DFT results

AsSeI in P212121, no. 19; r2SCAN+rVV10; mean electron mass 0.66 electron masses
MgAs2O4 in P42/mbc, no. 135; HSE06; calculated band gap 4.16 eV
La2Fe2O3Te2 in I4/mmm, no. 139; r2SCAN; density 6.58 g/cm³; cohesive energy 5.46 eV/atom
VCo2Zn in Fm-3m, no. 225, transition: Néel; PBE linear response; Curie-Weiss temperature by linear response 189 K
YMgRh4 in F-43m, no. 216; r2SCAN; density 8.67 g/cm³; energy above competing phases 1 meV/atom; cohesive energy 5.15 eV/atom; states at Fermi level 0.64 per eV per atom
MgGeS3 in R-3, no. 148; LDA; hole mass (harmonic mean over directions) 0.648 m_e
wurtzite AlN in P63mc, at 2 GPa; GW (G0W0 from PBE); calculated smallest direct gap 5.893 eV [measured: AlN (wurtzite, P63mc) at ambient pressure: band gap = 6.23 eV]
La2Ni3Si5 in Ibam, no. 72; r2SCAN; shear modulus 80.1 GPa; Young's modulus 199 GPa
NbGaGe in Cmcm, no. 63; r2SCAN; resistivity at 300 K of a square wire 8 nm wide in r2SCAN 32.7 μΩ cm
NaPd2H4 in I41/a, no. 88; r2SCAN; Bader charge of H -0.25 e
c-BN; GW (G0W0 from LDA); calculated smallest direct gap 10.94 eV [measured: BN (hexagonal layered, P63/mmc): smallest direct gap = 6.36 eV (film, 300 K, photocurrent excitation spectroscopy)]
Pt4S5Se3 in Cm, no. 8; MACE-MPA-0 (machine-learned potential); volume 22.0 Å³ per atom
RhTa2Se5 in Cmcm; PBE; volume 25.0 Å³ per atom
KFe2S2 in I4/mmm, no. 139; r2SCAN+rVV10; density 3.78 g/cm³; energy above competing phases 19 meV/atom; cohesive energy 4.21 eV/atom
AuGaPAs in P3m1, no. 156; PW91; energy of formation 0.00 eV per atom
MgCN2 in I-42d; evGW0 from r2SCAN; least direct gap by evGW0 6.00 eV